{"formula": "FeV2Se4", "sg": "I41md", "xc": "r²SCAN", "mean atomic volume [Å3/atom]": 21.0}
{"formula": "Cd(OH)F·H2O", "sg": "Cm", "xc": "r2SCAN+D4", "mean atomic volume [Å3/atom]": 10.0}
{"formula": "PdPtGe", "sg": "I-4m2", "xc": "r²SCAN", "mean atomic volume [Å3/atom]": 16.5}
{"formula": "Cs2BiCl3F2", "sg": "Cmcm", "xc": "r2SCAN+rVV10", "mean atomic volume [Å3/atom]": 27.9}
{"formula": "Na2AcCmPo4", "sg": "P2/m", "xc": "r²SCAN", "mean atomic volume [Å3/atom]": 37.5}
{"formula": "LiBiO2", "sg": "C2/c", "xc": "r2SCAN+D4", "mean atomic volume [Å3/atom]": 14.3, "experiment": "LiBiO2 (Ibam): volume = 14.51 Å³/atom (diffraction)"}
{"formula": "ordered Al1.5Ga0.5O3", "sg": "R3", "xc": "WC", "mean atomic volume [Å3/atom]": 9.0}
{"formula": "TaVC", "sg": "P3m1", "xc": "LDA", "mean atomic volume [Å3/atom]": 12.0}